DFT results

UWB4 (Cmmm) | r2SCAN (remark: doubtful) | largest on-site spin moment: 1.744 μ_B
CuAl2-type iron digermanide | r2SCAN | V/N: 14.3 A^3/atom
BaYAgTe₂S (Cmcm, #63) | r2SCAN+rVV10 | energy separation ΔE to the next valence band: 0.03 eV
1T-SnSeS, interstitial hydrogen (Hᵢ), Δμ at the growth limit of lowest defect ΔHf | r2SCAN+rVV10 with HSE06 band edges (remark: further charges may be stable) | defect formation energy with EF halfway between the VBM and CBM: 0.68 eV
HgBe2S2Se (R3m) | r2SCAN+D3(BJ)-ATM | formation energy from the elements: -0.71 eV/atom
Sr₅Ga₆O₁₄ (P2₁/c, #14) | HSE06 | calculated energy band gap: 4.76 eV
amorphous Fe74B12C9Nb5 | r2SCAN (remark: a learned potential made the glass) | mass density: 7.370 g/cm³ | formation energy relative to the pure elements: 0.096 eV/atom
15R-zinc monosulfide (R3m, #160) | r2SCAN | rms vibrational amplitude of zinc along a single axis at T = 0 K: 0.047 Å | rms vibrational amplitude of sulfur along a single axis at T = 0 K: 0.049 Å
YCoSi3 (I4mm), dilute Ga solute | r2SCAN | Ga-induced volume change per dopant atom: 3.2 Å^3
Ca₃LaRhO₆ (R3̄c, #167), 300 K | r2SCAN | intragrain lattice thermal conductivity along a for a grain size of 100 nm: 1.6 W/mK | κL ∥ b (within one 100 nm grain): 1.6 W/mK | grain-interior phonon thermal conductivity parallel to c at 100 nm grain size: 2.5 W/mK
La2Cu2AsO2Te (P4mm) | r2SCAN | electric field gradient Vzz at Te: -4.46 ×10²¹ V/m² | asymmetry parameter η of the Te EFG tensor: 0.00
TaAu₂Zn (P4/mmm, #123) | r2SCAN | Im ε_inter at ħω = 3 eV: 12 | Im ε_inter at ħω = 5 eV: 11
Li₅Ni₄FeO₁₀ (C2/m, #12) | HSE06 | calculated energy band gap: 1.91 eV
cubic Laves phase PuPt₂ | HSE12 | V/N: 18.8 A^3/atom; vs measured: volume = 18.53 Å³/atom (diffraction)
LaTaN3 (C2/m) | HSE06 | calculated min. direct gap: 2.03 eV | calculated Eg (with SOC): 1.82 eV | calculated direct band gap with SOC: 2.03 eV
Sr₂PdIn₈ (P4/mmm, #123) | r2SCAN | calculated energy band gap: 0.00 eV
hafnium zirconate (HfZrO₄) (Pc, #7), hafnium vacancy (V_Hf), compositionally ordered alloy | HSE06 (remark: the host may rearrange around v_Hf(-1); v_Hf can rearrange into a lower defect) | E(−1/−2) - E_VBM: 1.89 eV | E_CBM - E(−1/−2): 3.70 eV
Ag₃GeS₄ (Pmn2₁, #31) | r2SCAN | V/N: 22.3 A^3/atom
Zr2CoGa (P21/m), (010) surface, 11.3 Å film | HSE06 | electronic density of states near the Fermi level (within about 0.2 eV): 0.544 states/eV per atom
Na₈EuSn₆ (P2₁/m, #11) | HSE06 | calculated energy band gap: 0.00 eV
BaLaF5 (C2/c) | r2SCAN | energy above hull (E_hull): 30 meV atom⁻¹ | cohesive energy Ec: 5.83 eV/atom | ρ: 5.33 g/cm³
Ba₄ZrTi₃O₁₂ (I4mm, #107) | r2SCAN | average ion-clamped dielectric constant: 5.28
NbW₃Se₄Te₄ (P3m1, #156) | BEEF-vdW (remark: doubtful) | electronic density of states near the Fermi level (within about 0.4 eV): 0.272 states/eV per atom
La₃Co₂Cu (P2₁/c, #14) | r2SCAN | partial DOS of La 5d states at EF per eV and La atom: 0.60 | partial DOS of La 4f states at EF per eV and La atom: 0.059 | partial DOS of Co 3d states at EF per eV and Co atom: 0.52 | partial DOS of Cu 3d states at EF per eV and Cu atom: 0.077
Mg₂AgInS₄ (Cm, #8), neutral native silver interstitial (Agᵢ), 32-site supercell, all Δμ = 0 relative to the elemental phases | r2SCAN | formation energy: 2.00 eV
KTl₂F₈ (C2/m, #12) | r2SCAN | conduction-band density-of-states effective mass: 3.7 m_e | effective density of states in the conduction band at 300 K: 1.8e+20 cm^-3 | CB1–CB2 separation within the CBM spin channel: 3.21 eV | separation between Ec↑ and Ec↓: 1.50 eV | valence-band hole effective mass: 3.4 m_e | density-of-states mass md* for holes: 4.7 m_e
Ga₃SbAs₄ (P3m1, #156), at the lattice parameters of Ga₃AlAs₄ | LDA | electronic density of states near the Fermi level (within about 0.2 eV): 0.341 states/eV per atom
TaPtAl (F4̄3m, #216) | r2SCAN | ω_max: 327 cm⁻¹ | highest long-wavelength LO phonon frequency ωLO: 296 cm⁻¹ | average phonon wavenumber: 196 cm⁻¹ | Debye temp. (from avg. phonon frequency): 377 K | largest gap in the vibrational density of states (VDOS): 85 cm⁻¹ | ZPE: 36.5 meV atom⁻¹
TaPd₅Zn (P4/mmm, #123) | r2SCAN | shortest Pd–Zn bond length: 2.53 Å | first-neighbor distance r(Pd–Pd): 2.74 Å | shortest Ta–Pd bond length: 2.74 Å
CuMg₂(PO₄)₂ (P1̄, #2) | r2SCAN | stiffness matrix element C11: 184 GPa | stiffness matrix element C12: 70.6 GPa | stiffness matrix element C13: 62.9 GPa | stiffness matrix element C22: 141 GPa | stiffness matrix element C23: 57.5 GPa | stiffness matrix element C33: 176 GPa
Y₃CTe(310) slab (Pm3̄m, #221) | r2SCAN+rVV10 | E_surf: 0.92 J/m2
ZnIn2Te2Se2 (P1) | HSE06 | calculated energy band gap: 1.62 eV